When Y2RhPd [Pmc2_1] is calculated with r2SCAN, the V/N is 21.6 Å³/atom.
We ran r2SCAN on dichromium triselenide [P-31c] and found that its V/N is 20.5 Å³/atom. Measurements on Cr2Se3 (R-3) find a volume of 19.49 Å³/atom (diffraction).
We ran revTPSS on samarium scandate [Pnma] and found that its V/N is 12.7 Å³/atom. When it is measured, the volume is 12.70 Å³/atom (diffraction).
When Rb2AgTlI4 [P2/m] is calculated with PBEsol, the V/N is 40.6 Å³/atom.
We ran WC on LaO2 [C2/m] and found that its V/N is 15.2 Å³/atom.
We ran rVV10 on Co3NiPt4Se16 [P1] and found that its V/N is 20.2 Å³/atom.
We ran r2SCAN on YAgGa2 [Cmcm] and found that its V/N is 19.3 Å³/atom.
We ran r2SCAN+rVV10 on Li4Dy3HoTe8 [R-3m] and found that its V/N is 28.2 Å³/atom.
We ran TM on Ni2Al3 [I4/mmm] and found that its V/N is 12.4 Å³/atom.
When Sr6Ag3Zn [P21/m] is calculated with r2SCAN, the V/N is 37.3 Å³/atom.
When Sb [P63/mmc] is calculated with PBEsol, the V/N is 26.1 Å³/atom. When it is measured, the volume is 25.11 Å³/atom (diffraction).
We ran GAM on In2Ga2PSb3 [R3m] and found that its V/N is 31.9 Å³/atom.